DFT results

Y₂Cr₄Si₃C₃ (C2/c, no. 15) was studied in r²SCAN, where its formation energy from the elements equals -0.4 eV atom⁻¹.

Within HSE, WAl₂C₂ (P6̄m2, no. 187) is found to have a formation energy from the elements of -0.1 eV atom⁻¹.

Within r²SCAN+rVV10, K₂Sr₂Mg₅Ti₂Sb₆TeO₃₀ (P3, no. 143) is found to have a formation energy from the elements of -2.4 eV atom⁻¹.

Within r²SCAN, CsLaMo₂O₈ (P3̄m1, no. 164) is found to have a formation energy from the elements of -2.6 eV atom⁻¹.

NbAu4 (I4/mmm) was studied in PET-OMat-S (machine-learned potential), where its formation energy from the elements equals -0.1 eV atom⁻¹.

Na3LiNp3Se8 (R-3m) was studied in r²SCAN+rVV10, where its formation energy from the elements equals -1.5 eV atom⁻¹.

Within r²SCAN+rVV10, elpasolite Cs₂KScCl₆ is found to have a formation energy from the elements of -2.5 eV atom⁻¹.

CaLaAl₂ (Amm2, no. 38) was studied in r²SCAN, where its formation energy from the elements equals -0.3 eV atom⁻¹.

MgIn₂SeSTe₂ (P1, no. 1) was studied in r²SCAN+D4 (remark: doubtful: it includes the strain energy of another functional's geometry), where its formation energy from the elements equals -0.8 eV atom⁻¹.

TaNi (Pmma, no. 51) was studied in r²SCAN+rVV10, where its formation energy from the elements equals -0.1 eV atom⁻¹.

Within r²SCAN, HfAlC (P3, no. 143) is found to have a formation energy from the elements of -0.7 eV atom⁻¹.

In₃PAsSb (Pm, no. 6) was studied in r²SCAN+D4 (remark: doubtful: it includes the strain energy of another functional's geometry), where its formation energy from the elements equals -0.3 eV atom⁻¹.

Ca₂AgAu (Amm2, no. 38) was studied in rev-vdW-DF2, where its formation energy from the elements equals -0.6 eV atom⁻¹.

Within r²SCAN+U, Bi₄MnFe₃O₁₂ (P1, no. 1) is found to have a formation energy from the elements of -1.6 eV atom⁻¹.

KSnAs (P6₃mc, no. 186) was studied in r²SCAN+rVV10, where its formation energy from the elements equals -0.5 eV atom⁻¹.

Within r²SCAN+rVV10, C₂₀H₂₀N₂NiO₁₀ (P1̄, no. 2) is found to have a formation energy from the elements of -0.5 eV atom⁻¹.

Ni2GaAl2 (P-3m1) was studied in r²SCAN, where its formation energy from the elements equals -0.6 eV atom⁻¹.

Within r²SCAN, Mg₅Cu₃ (P4/mmm, no. 123) is found to have a formation energy from the elements of -0.1 eV atom⁻¹.

Sr2Ni4ZnSb3 (P-4m2) was studied in r²SCAN, where its formation energy from the elements equals -0.5 eV atom⁻¹.

Within vdW-DF-C09, MoIrNi (P2₁/m, no. 11) is found to have a formation energy from the elements of -0.3 eV atom⁻¹.

Within PET-OMAD-S (machine-learned potential), Ta₃In (P4/mmm, no. 123) is found to have a formation energy from the elements of 0.0 eV atom⁻¹.

Within GGA-PBEsol, Zr₄NiSn (I422, no. 97) is found to have a formation energy from the elements of -0.3 eV atom⁻¹.

RbHgAlF₆ (P312, no. 149) was studied in HSE (remark: doubtful: it includes the strain energy of another functional's geometry), where its formation energy from the elements equals -2.8 eV atom⁻¹.

Within r²SCAN, ScNi₄Sn (F4̄3m, no. 216) is found to have a formation energy from the elements of -0.4 eV atom⁻¹.

Y2CrFeIn (Pmma) (2 + 2 superlattice) was studied in PET-OMat-S (machine-learned potential), where its formation energy from the elements equals -0.1 eV atom⁻¹.

UTe2Br6 (P-1) was studied in r²SCAN+rVV10, where its formation energy from the elements equals -1.0 eV atom⁻¹.

TaBe₃ (R3̄m, no. 166) was studied in r²SCAN, where its formation energy from the elements equals -0.3 eV atom⁻¹.

SnCdZnO₃ (P3̄m1, no. 164) was studied in r²SCAN, where its formation energy from the elements equals -1.1 eV atom⁻¹.

Within r²SCAN, CoRh₆Ga₅ (Immm, no. 71) is found to have a formation energy from the elements of -0.6 eV atom⁻¹.

Ta₂GaC (R3m, no. 160) was studied in HSE (remark: doubtful: it includes the strain energy of another functional's geometry), where its formation energy from the elements equals -0.6 eV atom⁻¹.

Within vdW-DF2, 2H-molybdenum diselenide is found to have a formation energy from the elements of -0.6 eV atom⁻¹. Measurements on it find a formation enthalpy of -234.2 kJ/mol (powder, 298.15 K, fluorine-combustion calorimetry).

Cu2GaAlS4 (I-4) was studied in HSE, where its formation energy from the elements equals -0.9 eV atom⁻¹.